Calculated properties

[r2SCAN+rVV10] Tl2InAlP4 (thallium indium aluminum phosphide) in I-4: calculated band gap = 0.76 eV
[PBEsol] VCr2C2H in P-3m1: calculated band gap = 0.00 eV
[HSE06] KTb(C2O4)(SO4)·H2O in P2_1/c (remark: 4f levels left out): calculated band gap = 5.06 eV
[HSE06] MgZrZn2, (110) film, about 9 Å thick, with Ag for the outermost Mg: calculated band gap = 0.00 eV
[HISS] intermetallic ScNi2In in Immm: calculated band gap = 0.00 eV
[G₀W₀@r2SCAN] cotunnite-type plumbous bromide in Pnma, structure relaxed with r2SCAN+rVV10: calculated band gap = 4.66 eV [lab value: optical gap 3.97 eV (8 K, polarized reflectance)]
[HSE06] Pb2Sn2SeS2Te in Pmmm: calculated band gap = 0.00 eV
[HSE06] Ca2FePtO6 (calcium iron platinum oxide) in C2/m: calculated band gap = 0.38 eV
[r2SCAN+rVV10] ZrH2Cl6 in C2/c: calculated band gap = 3.79 eV
[HSE06+D3(BJ)] InSnSe (indium tin selenide) in R-3m: calculated band gap = 0.00 eV
[PBEsol] intermetallic Mo3Rh2Pt in P4/mmm, at the lattice parameters of V3Rh2Pt: calculated band gap = 0.00 eV
[PBEsol] Ba2SrGe6 (barium strontium germanide) in Immm, (100) facet, 4.7 Å thick film: calculated band gap = 0.57 eV
[HSE06] Mo9O26 in P2/c: calculated band gap = 0.41 eV
[HSE06] C8H16Cl2S2Se in C2/c: calculated band gap = 3.34 eV
[DD-r2SCANH] Li3NbO4 (trilithium niobate) in I-42m: calculated band gap = 8.67 eV
[HSE06] ordered Sr0.8Ca0.2S(100) in I4/mmm, 4.2 Å thick film: calculated band gap = 3.57 eV
[r²SCAN] intermetallic La3Mn4Sn4 in Immm: calculated band gap = 0.00 eV
[r²SCAN] intermetallic Hf3Pd in P4/mmm: calculated band gap = 0.00 eV
[HSE06] CdI2 (cadmium diiodide) in R-3m: calculated band gap = 3.02 eV [lab value: CdI2 (phase not stated): band gap 3.48 eV]
[HSE06] Cs2HfSe3 (cesium hafnium selenide) in Cmcm: calculated band gap = 2.37 eV
[r2SCAN+U] KCoSnO4 (potassium cobalt tin oxide) in P2/m: calculated band gap = 2.92 eV
[r²SCAN] CsCo2As2 (cesium cobalt arsenide) in Amm2: calculated band gap = 0.00 eV
[HISS] BaYSe2F in P4/mmm, -1% biaxial strain in the (001) plane: calculated band gap = 2.71 eV
[rVV10] V2MoGe2 (vanadium molybdenum germanide) in P4/mbm, biaxially strained by +1% in the (110) plane: calculated band gap = 0.00 eV
[HSE06] MgScNO in P4/mmm, external pressure of 5 GPa: calculated band gap = 1.94 eV
[HSE06] Ca2PtGaO6 in P21/c: calculated band gap = 0.00 eV
[optB86b-vdW] intermetallic LiNi in R-3m: calculated band gap = 0.00 eV
[r²SCAN] Cu5Sn2S7 (copper tin sulfide) in Cc: calculated band gap = 0.00 eV [lab value: Cu5Sn2S7 (phase not stated): optical gap 1.45 eV (film)]
[HSE06] intermetallic TaRe3 in P2/m: calculated band gap = 0.00 eV
[HSE06] Cd4SSeTe2 in Amm2: calculated band gap = 1.31 eV
[HSE06] TiWAl in Cmcm, on the lattice of VWAl: calculated band gap = 0.00 eV
[r²SCAN] La9In3C2 (lanthanum indium carbide) in P-3m1: calculated band gap = 0.00 eV